Laboratory data

In the laboratory, YbCuBi (P63mc, 6 atoms per cell, single crystal, 295 K, single-crystal X-ray diffraction) shows a cell volume V of 142.9 Å³.
According to lab measurements, ScNi4Au (MgSnCu4 type, F-43m, Z = 4, X-ray powder diffraction) has a cell volume V of 318.3 Å³.